MGGAC predicts that In₂Co₂Ir₂ZrHf [P4̄m2, no. 115] has a magnetic moment per atom of 0.25 μB/atom.

r2SCAN+rVV10 with HSE06 band edges predicts that an O_F center in SnPO₃F [P2₁/c, no. 14] has a number of singly occupied orbitals in the +1 charge state of 0.00, a number of singly occupied orbitals in the 0 charge state of 1 and a number of singly occupied orbitals in the -1 charge state of 0.00.

SevenNet-l3i5 (machine-learned potential) gives PtNiLa₂Ge₄ [Amm2, no. 38] (1 + 1 superlattice) an enthalpy of formation of -0.88 eV atom⁻¹.

r²SCAN predicts that Rb₅SbO₄F₂ [Amm2, no. 38] has a distance to the convex hull of 19 meV per atom, a cohesion energy of 3.68 eV atom⁻¹, a density of 3.93 g/cc and a heat of formation with spin-orbit effects included of -2.065 eV atom⁻¹.

r²SCAN predicts that ZnCaF₄ [Cmc2₁, no. 36] has an enthalpy of formation of -3.35 eV atom⁻¹.

r²SCAN predicts that InRh₃C [Pm3̄m, no. 221] has an ε_2 at 3 eV excluding the intraband (Drude) term of 13 and an ε_2 at 5 eV excluding the intraband (Drude) term of 9.3.

r2SCAN+rVV10 gives RuS2 [Pnnm] a V/N of 15.2 Å3/atom. Measurements on RuS2 (Pa-3) find a volume of 14.72 Å³/atom (diffraction).

PET-MAD-S 1.6 (machine-learned potential) gives LaAgBiF [P4/nmm] a lowest optical phonon frequency at Γ (imaginary shown as negative) of 48.88 cm⁻¹.

r²SCAN gives BiGdSr₂O₆ [P2₁/c, no. 14] an energy offset ΔE to the next same-spin valence band of 0.03 eV.

HSE06 with spin–orbit coupling predicts that the Al₀.₁₂₅Ga₀.₈₇₅As₀.₅P₀.₅–AlGaAs (Al content 31.25%) heterointerface, strained to GaAs (001) has an E_c(Al₀.₃₁₂₅Ga₀.₆₈₇₅As) - E_c(Al₀.₁₂₅Ga₀.₈₇₅As₀.₅P₀.₅) of -0.013 eV, an E_v(Al₀.₁₂₅Ga₀.₈₇₅As₀.₅P₀.₅) - E_v(Al₀.₃₁₂₅Ga₀.₆₈₇₅As) of -0.047 eV, a theoretical bandgap of Al₀.₁₂₅Ga₀.₈₇₅As₀.₅P₀.₅ of 1.778 eV and a theoretical bandgap of Al₀.₃₁₂₅Ga₀.₆₈₇₅As of 1.718 eV.

LDA+U gives a W_Pu center in PuNa₃O₄ [Fmmm, no. 69] (1 in 4) a net spin magnetisation per cell of 10 μB and a largest on-site spin moment of 4.216 μB.

PET-MAD-S 1.6 (machine-learned potential) gives LiBaN [P42/mmc] an enthalpy of formation of -0.54 eV atom⁻¹.